Simulation summary

r2SCAN+rVV10 gives C6H10F6N2Si [P2/c] a mean atomic volume of 9.0 Å3/atom. When C6H10F6N2Si (P2/c) is measured, the volume is 9.40 Å³/atom (100 K, diffraction).

DFT-r2SCAN gives Ir2As3Te [P21, #4] a mean atomic volume of 18.8 Å3/atom.